Simulation summary

Mg<sub>3</sub>B<sub>2</sub> in P6<sub>3</sub>/mmc
functional: DFT (r2SCAN)
V/N: 14.5 Å³ per atom

gamma-VH<sub>2</sub> in Fm-3m, under biaxial strain of -0.5% in the (001) plane
functional: DFT (r2SCAN)
basal-plane resistivity due to electron-phonon scattering at 300 K: 14.36 μΩ cm
c-axis ρ<sub>e</sub>-ph at 300 K: 13.54 μΩ cm
λ<sub>ep</sub>: 0.353
electron MFP at 300 K: 5.140 nm

FeBrF in C2/m
functional: r2SCAN+rVV10
ΔE<sub>f</sub>: -1.47 eV/atom

Co<sub>4</sub>S<sub>15</sub> in Pm, element: Na
functional: r2SCAN+rVV10
calculated bandgap of the Na-filled structure: 0.00 eV

Sr2CrRuO6 (strontium chromium ruthenium oxide) in R-3, no. 148, double counting: following, kelvin: 600
functional: PBEsol+DMFT at 600 K
magnetic-ion contribution to the states at the poorer edge of the DMFT gap (0 if there is no gap or a wide band sets it): 33 %

WNi<sub>2</sub>B<sub>2</sub> in Cmmm
functional: DFT (r2SCAN)
shear elastic modulus: 131 GPa
Young's modulus E: 343 GPa

LiSnN in P3m1, start: r²SCAN
functional: G0W0@r2SCAN
minimum direct G0W0 band gap (r2SCAN starting point): 2.37 eV
lowest direct bandgap relative to the fundamental bandgap (one-shot GW from r2SCAN): 0.85 eV

ordered GeS<sub>0.5</sub>Se<sub>0.5</sub> in P2<sub>1</sub>/m, uniaxially strained by -1.6% along [100]
functional: DFT (PBE)
effective mass of electrons: 0.24 m_e

2H-SiC in P63mc, +0.5% biaxial strain in the (10-10) plane
functional: DFT (PBE)
total energy per atom referenced to zero strain: 0.598 meV per atom
direction-averaged in-plane stress σ<sub>ip</sub> (positive for tension): 2.652 GPa

Na<sub>2</sub>LiGa<sub>3</sub>I<sub>12</sub> in P2<sub>1</sub>/c
functional: r2SCAN+rVV10
V/N: 38.1 Å³ per atom

AlBP<sub>2</sub> in R3m, uniaxially strained by -2% along [11-20]
functional: DFT (PBEsol)
V/N: 15.7 Å³ per atom

Na<sub>4</sub>SnS<sub>4</sub> in P-42<sub>1</sub>c, ion: Na, by: vacancy
functional: the learned potential PET-MAD (on structures that it relaxed and DFT didn't)
Na vacancy migration barrier from a machine-learned potential: 0.08 eV
3D percolation barrier for sodium vacancy hopping, computed with a machine-learning force field (MLFF): 0.32 eV

HfZrCN in P4/mmm
functional: DFT (PBEsol)
mean density of states in a window of roughly ±0.2 eV centred on E<sub>F</sub>: 0.234 states/eV per atom
Fermi-surface average of v<sub>F</sub>: 8.521 10⁵ m/s
VRH shear modulus G: 193.6 GPa
Young's modulus (Voigt–Reuss–Hill average): 465.7 GPa
elastic constant C<sub>11</sub>: 508.5 GPa
elastic constant C<sub>12</sub>: 166.2 GPa

Cs<sub>2</sub>O in Fm-3m
functional: DFT (r2SCAN)
ΔE<sub>f</sub>: -1.04 eV/atom
experiment: Cs2O (R-3m): formation enthalpy -345.9 kJ/mol (298 K, thermochemical tables)

VF<sub>2</sub> in P4<sub>2</sub>/mnm
functional: a test of r2SCAN+U's magnetic order (no splitting calculated)
average altermagnetic spin splitting (HSE06): 0.000 eV

WO3 in I-42d
functional: r2SCAN+rVV10
V/N: 16.7 Å³ per atom
experiment: WO3 (P21/c): volume 13.24 Å³/atom (diffraction)